Simulation summary

SrSO4·2H2O in C2/c by r²SCAN+rVV10 → mass per unit volume 2.76 g/cc, signed distance to the hull of all other phases (positive above) 19 meV per atom, cohesive energy Ec 4.38 eV per atom
orthorhombic silicon arsenide in Amm2 by HSE06 hybrid DFT → calculated band gap Eg 1.92 eV; vs experiment: SiAs (C2/m): band gap 1.45 eV (powder, diffuse reflectance)
MgZn3O4 in P3m1 by HSE06 hybrid DFT → calculated smallest valence-to-conduction band separation at the same k-point 2.93 eV, mass per unit volume 4.96 g/cc, signed distance to the hull of all other phases (positive above) 21 meV per atom; vs experiment: MgZn3O4 (alloy, P63mc): band gap 3.83 eV (film, optical absorption)
CuScO3 in P63/mmc by r²SCAN+rVV10 → volume per atom 10.7 Å³/atom
rhombohedral ZnMnTi2O6 in R3 by r²SCAN+U → calculated smallest valence-to-conduction band separation at the same k-point 2.51 eV
CsCl-type rhodium aluminide, uniaxial [111] strain of -1.5%, laterally clamped by DFT (PBEsol) → density of electronic states g(E) within roughly 0.2 eV on either side of the Fermi level 0.249 states/eV per atom, ⟨vF⟩ 5.383 10⁵ m/s, unscreened plasma energy averaged over polarisation directions 4.938 eV, ħω_p,ab 4.942 eV, c-axis Drude plasma frequency 4.930 eV, mean ρ0 × λ over crystal directions 16.99 10⁻¹⁶ Ω m²
CsCdAuTe2 in Cmme by r²SCAN+rVV10 → mass per unit volume 6.49 g/cc, signed distance to the hull of all other phases (positive above) 5 meV per atom, cohesive energy Ec 2.87 eV per atom
LiFeAl2 in Fm-3m by r2SCAN meta-GGA → E_f -0.17 eV per atom
trigonal LuCu4Se2I3 in P3m1 by r2SCAN meta-GGA → average electron effective mass 0.27 m₀
LiHgBi in F-43m by PBEsol, harmonic → lowest Γ-point optical phonon frequency (PBEsol, negative if imaginary) 100 cm⁻¹, PBEsol wavenumber of the highest mode at q = 0 with no LO-TO correction 183 cm⁻¹, lowest phonon frequency at cell-doubling q-points (PBEsol, negative if imaginary) 22 cm⁻¹, most negative imaginary-mode wavenumber calculated with the PBEsol functional (0 if none) 0 cm⁻¹, maximum lattice vibrational frequency at the PBEsol level 228 cm⁻¹, average phonon frequency (PBEsol) 112 cm⁻¹
monoclinic SrB2Se2S2 in Cc by r2SCAN meta-GGA → mass per unit volume 3.25 g/cc, signed distance to the hull of all other phases (positive above) 2 meV per atom, cohesive energy Ec 4.56 eV per atom
tetragonal CaMgPt2 in P4/mmm by r2SCAN meta-GGA → width of the hyperbolic energy window 0.00 eV, chroma in the L*a*b* color space 6, CIELAB lightness 86, a* (+ red, − green) 1, color coordinate b* 6, minimum plasma frequency over polarization directions 5.41 eV
trigonal NiGaSi2 in P3m1 by r²SCAN+rVV10 → largest minus smallest principal plasma frequency 5.29 eV
tetragonal TiIr3 in I4/mmm by PET-OMAD-S (machine-learned potential) → elastic constant C44 216.2 GPa, νH 0.248, longitudinal wave speed cL in a polycrystal 5.420 km s⁻¹, aggregate shear-wave velocity VS 3.135 km s⁻¹, Debye temperature derived from elastic moduli 428.8 K
rhombohedral octalithium stannate in R-3 by HSE06 hybrid DFT → E_f -1.92 eV per atom
monoclinic NaLi2Co3O6 in C2/m by DFT (PBE) → calculated band gap Eg 0.96 eV
ThOs3B2 in P6/mmm, compare: mixture by DFT (PBEsol) → V0 (PBEsol) 13.54 Å³/atom, E_form at the PBEsol level -0.368 eV per atom
monoclinic LiTaOCl4 in C2/m by r²SCAN+rVV10 → net spin moment 0.00 Bohr magnetons per atom
trigonal In3P2As in P3m1 by DFT (PBE) → E_f -0.25 eV per atom
monoclinic ordered Ge0.25Si0.75O2 in P2/m by DFT (PBE) → volume per atom 8.5 Å³/atom
monoclinic ordered Mg0.5Zn0.5SnO3 in Pm, m/n superlattice, m = 2, n = 2 by SevenNet-0+D3(BJ) (machine-learned potential) → E_f -1.79 eV per atom
hexagonal osmium monoboride in P-6m2 by linear response in PBEsol → electron-phonon coupling parameter λel-ph 0.30
trigonal Hg3SiSe2F6 in P-3m1 by HSE06 hybrid DFT → calculated smallest valence-to-conduction band separation at the same k-point 4.33 eV
monoclinic BaTe2O5 in P2/c, temperature: 300 by r2SCAN meta-GGA → LTC in the direction of easiest heat flow at 300 K from the phonon Boltzmann equation at the r2SCAN level 2.86 W/(m K), κL (avg., isotopically pure, 300 K, r2SCAN-BTE) 1.95 W/(m K), Γ_4ph/Γ_total of heat-carrying phonons at 300 K (r2SCAN, BTE) 10 %, cutoff MFP giving half of the total lattice thermal conductivity at 300 K by the BTE with the r2SCAN meta-GGA 11.4 nm